BaGaGeH (P3m1); PBEsol; lowest optical phonon at the zone centre (negative if imaginary) 105.2 cm⁻¹; mean linear thermal expansion coefficient at 300 K 13.45 10⁻⁶/K; thermal expansion coefficient across the c axis at 300 K 10.84 10⁻⁶/K; thermal expansion coefficient along the c axis at 300 K 18.67 10⁻⁶/K; mean Grüneisen parameter at 300 K 1.208; heat capacity at constant pressure at 300 K 78.72 J/(mol K)
gamma-MoC; PBEsol; lowest optical phonon at the zone centre (negative if imaginary) 545.9 cm⁻¹; mean linear thermal expansion coefficient at 300 K 3.743 10⁻⁶/K; thermal expansion coefficient across the c axis at 300 K 3.880 10⁻⁶/K; thermal expansion coefficient along the c axis at 300 K 3.468 10⁻⁶/K; mean Grüneisen parameter at 300 K 1.473; heat capacity at constant pressure at 300 K 34.82 J/(mol K); vs lab value: MoC (phase not stated): linear thermal expansion coefficient = 5.7 10⁻⁶/K (293 to 1273 K), linear thermal expansion coefficient = 5.95 10⁻⁶/K (273 to 1073 K), heat capacity = 30.88 J/(mol K) (298.15 K)
ScAuO₂ (#194); PBEsol; lowest optical phonon at the zone centre (negative if imaginary) 50.02 cm⁻¹; mean linear thermal expansion coefficient at 300 K 4.662 10⁻⁶/K; thermal expansion coefficient across the c axis at 300 K 8.855 10⁻⁶/K; thermal expansion coefficient along the c axis at 300 K -3.725 10⁻⁶/K; mean Grüneisen parameter at 300 K 0.805; heat capacity at constant pressure at 300 K 80.52 J/(mol K)
TlYS₂ (#166); PET-OMAD-S (machine-learned potential); lowest optical phonon at the zone centre (negative if imaginary) 48.36 cm⁻¹; mean linear thermal expansion coefficient at 300 K 22.28 10⁻⁶/K; thermal expansion coefficient across the c axis at 300 K 7.772 10⁻⁶/K; thermal expansion coefficient along the c axis at 300 K 51.28 10⁻⁶/K; mean Grüneisen parameter at 300 K 2.127; heat capacity at constant pressure at 300 K 98.60 J/(mol K)
BaScGeH (#187); PET-OMAD-S (machine-learned potential); lowest optical phonon at the zone centre (negative if imaginary) 103.6 cm⁻¹; mean linear thermal expansion coefficient at 300 K 18.15 10⁻⁶/K; thermal expansion coefficient across the c axis at 300 K 5.073 10⁻⁶/K; thermal expansion coefficient along the c axis at 300 K 44.31 10⁻⁶/K; mean Grüneisen parameter at 300 K 1.503; heat capacity at constant pressure at 300 K 83.84 J/(mol K)
GaAl₂P₃ (#119); PBEsol; lowest optical phonon at the zone centre (negative if imaginary) 107.1 cm⁻¹; mean linear thermal expansion coefficient at 300 K 3.537 10⁻⁶/K; mean Grüneisen parameter at 300 K 0.532; heat capacity at constant pressure at 300 K 126.42 J/(mol K); entropy at 298.15 K 137.82 J/(mol K)
Cd₂BeSe₃ (#119); PBEsol; lowest optical phonon at the zone centre (negative if imaginary) 35.57 cm⁻¹; mean linear thermal expansion coefficient at 300 K 5.858 10⁻⁶/K; mean Grüneisen parameter at 300 K 0.649; heat capacity at constant pressure at 300 K 138.78 J/(mol K); entropy at 298.15 K 218.10 J/(mol K)
CaB₆ (#221); PBEsol; lowest optical phonon at the zone centre (negative if imaginary) 122.2 cm⁻¹; mean linear thermal expansion coefficient at 300 K 5.464 10⁻⁶/K; mean Grüneisen parameter at 300 K 1.132; heat capacity at constant pressure at 300 K 94.64 J/(mol K); entropy at 298.15 K 84.00 J/(mol K); vs lab value: linear thermal expansion coefficient = 6.5 10⁻⁶/K (cubic, ceramic, 298 to 1273 K, indicative value), standard entropy = 18.47 cal/(mol K) (298 K)
YTaO₄ (#141); PET-OMAD-S (machine-learned potential); lowest optical phonon at the zone centre (negative if imaginary) 75.35 cm⁻¹; mean linear thermal expansion coefficient at 300 K 4.259 10⁻⁶/K; mean Grüneisen parameter at 300 K 0.763; heat capacity at constant pressure at 300 K 117.36 J/(mol K); entropy at 298.15 K 141.48 J/(mol K); vs lab value: YTaO4 (C2/c): linear thermal expansion coefficient = 10 10⁻⁶/K (polycrystal, 298 to 1673 K, push-rod dilatometry); YTaO4 (M' monoclinic, P2/c): standard entropy = 115.6 J/(mol K) (powder, 298 K, cryogenic heat capacity measurements)
In2AlN3 (P-3m1); PBEsol; lowest optical phonon at the zone centre (negative if imaginary) 113.7 cm⁻¹; mean linear thermal expansion coefficient at 300 K 10.46 10⁻⁶/K; thermal expansion coefficient across the c axis at 300 K 10.85 10⁻⁶/K; thermal expansion coefficient along the c axis at 300 K 9.698 10⁻⁶/K; mean Grüneisen parameter at 300 K 2.109; heat capacity at constant pressure at 300 K 123.00 J/(mol K)
Ga2AlAs3 (I-4m2); PBEsol; lowest optical phonon at the zone centre (negative if imaginary) 70.25 cm⁻¹; mean linear thermal expansion coefficient at 300 K 5.439 10⁻⁶/K; mean Grüneisen parameter at 300 K 0.686; heat capacity at constant pressure at 300 K 137.64 J/(mol K); entropy at 298.15 K 187.92 J/(mol K)
ordered In₀.₅Sc₀.₅N (#160); PBEsol; lowest optical phonon at the zone centre (negative if imaginary) 106.2 cm⁻¹; mean electronic relative permittivity 7.082; mean linear thermal expansion coefficient at 300 K 3.561 10⁻⁶/K; mean Grüneisen parameter at 300 K 0.703; heat capacity at constant pressure at 300 K 38.36 J/(mol K); entropy at 298.15 K 39.24 J/(mol K)
δ′-NbN (#194); PBEsol; lowest optical phonon at the zone centre (negative if imaginary) 175.8 cm⁻¹; mean linear thermal expansion coefficient at 300 K 4.727 10⁻⁶/K; thermal expansion coefficient across the c axis at 300 K 6.184 10⁻⁶/K; thermal expansion coefficient along the c axis at 300 K 1.813 10⁻⁶/K; mean Grüneisen parameter at 300 K 1.654; heat capacity at constant pressure at 300 K 37.18 J/(mol K); vs lab value: NbN (cubic B1, Fm-3m): linear thermal expansion coefficient = 10 10⁻⁶/K (273 to 1273 K); NbN (cubic, Fm-3m): linear thermal expansion coefficient = 10.1 10⁻⁶/K (293 to 1273 K); NbN (fcc, Fm-3m): linear thermal expansion coefficient = 10.1 10⁻⁶/K; NbN (phase not stated): heat capacity = 38.99 J/(mol K) (298.15 K)
TiCuAl (#107); PET-OMAD-S (machine-learned potential); lowest optical phonon at the zone centre (negative if imaginary) 179.5 cm⁻¹; mean linear thermal expansion coefficient at 300 K 12.90 10⁻⁶/K; mean Grüneisen parameter at 300 K 1.714; heat capacity at constant pressure at 300 K 69.60 J/(mol K); entropy at 298.15 K 83.94 J/(mol K)
half-Heusler TiPtSn (F-43m); PBEsol; lowest optical phonon at the zone centre (negative if imaginary) 184.1 cm⁻¹; mean linear thermal expansion coefficient at 300 K 7.222 10⁻⁶/K; mean Grüneisen parameter at 300 K 1.647; heat capacity at constant pressure at 300 K 71.07 J/(mol K); entropy at 298.15 K 99.21 J/(mol K)
half-Heusler MgNiBi (F-43m); PET-OMAD-S (machine-learned potential); lowest optical phonon at the zone centre (negative if imaginary) 157.5 cm⁻¹; mean linear thermal expansion coefficient at 300 K 14.13 10⁻⁶/K; mean Grüneisen parameter at 300 K 1.524; heat capacity at constant pressure at 300 K 72.36 J/(mol K); entropy at 298.15 K 106.77 J/(mol K)
L12 ScPt₃ (#221); PET-OMAD-S (machine-learned potential); lowest optical phonon at the zone centre (negative if imaginary) 127.2 cm⁻¹; mean linear thermal expansion coefficient at 300 K 11.24 10⁻⁶/K; mean Grüneisen parameter at 300 K 2.645; heat capacity at constant pressure at 300 K 97.72 J/(mol K); entropy at 298.15 K 143.64 J/(mol K)
Ta2MoN3 (P-6m2); PET-OMAD-S (machine-learned potential); lowest optical phonon at the zone centre (negative if imaginary) 113.8 cm⁻¹; mean linear thermal expansion coefficient at 300 K 5.464 10⁻⁶/K; thermal expansion coefficient across the c axis at 300 K 5.375 10⁻⁶/K; thermal expansion coefficient along the c axis at 300 K 5.643 10⁻⁶/K; mean Grüneisen parameter at 300 K 1.712; heat capacity at constant pressure at 300 K 117.54 J/(mol K)
chalcopyrite CuInSe2 (I-42d); PET-OMAD-S (machine-learned potential); lowest optical phonon at the zone centre (negative if imaginary) 53.30 cm⁻¹; mean linear thermal expansion coefficient at 300 K 6.769 10⁻⁶/K; mean Grüneisen parameter at 300 K 0.740; heat capacity at constant pressure at 300 K 96.12 J/(mol K); entropy at 298.15 K 162.24 J/(mol K); vs lab value: linear thermal expansion coefficient = 6.6 10⁻⁶/K, standard entropy = 163 J/(mol K) (298 K, EMF)
chalcopyrite AgGaS₂; PET-OMAD-S (machine-learned potential); lowest optical phonon at the zone centre (negative if imaginary) 35.63 cm⁻¹; mean linear thermal expansion coefficient at 300 K 6.226 10⁻⁶/K; mean Grüneisen parameter at 300 K 0.707; heat capacity at constant pressure at 300 K 91.40 J/(mol K); entropy at 298.15 K 137.16 J/(mol K); vs lab value: linear thermal expansion coefficient = 3.33 10⁻⁶/K (chalcopyrite, 301 K, average over axes, X-ray powder diffraction), heat capacity = 97.6 J/(mol K) (292 K), standard entropy = 145.1 J/(mol K) (298 K, EMF)
TlSe-type TlInTe₂; PBEsol; lowest optical phonon at the zone centre (negative if imaginary) 25.47 cm⁻¹; mean linear thermal expansion coefficient at 300 K 28.15 10⁻⁶/K; thermal expansion coefficient across the c axis at 300 K 34.34 10⁻⁶/K; thermal expansion coefficient along the c axis at 300 K 15.79 10⁻⁶/K; mean Grüneisen parameter at 300 K 1.712; heat capacity at constant pressure at 300 K 102.40 J/(mol K)
full-Heusler LuPd₂Sn; PET-OMAD-S (machine-learned potential); lowest optical phonon at the zone centre (negative if imaginary) 74.92 cm⁻¹; mean linear thermal expansion coefficient at 300 K 18.68 10⁻⁶/K; mean Grüneisen parameter at 300 K 3.015; heat capacity at constant pressure at 300 K 102.80 J/(mol K); entropy at 298.15 K 186.48 J/(mol K)
chalcopyrite LiAlTe₂; PBEsol; lowest optical phonon at the zone centre (negative if imaginary) 45.39 cm⁻¹; mean linear thermal expansion coefficient at 300 K 8.961 10⁻⁶/K; mean Grüneisen parameter at 300 K 0.628; heat capacity at constant pressure at 300 K 91.36 J/(mol K); entropy at 298.15 K 142.44 J/(mol K)
InB₃P₄ (#115); PET-OMAD-S (machine-learned potential); lowest optical phonon at the zone centre (negative if imaginary) 99.35 cm⁻¹; mean linear thermal expansion coefficient at 300 K 3.749 10⁻⁶/K; mean Grüneisen parameter at 300 K 0.686; heat capacity at constant pressure at 300 K 141.28 J/(mol K); entropy at 298.15 K 130.24 J/(mol K)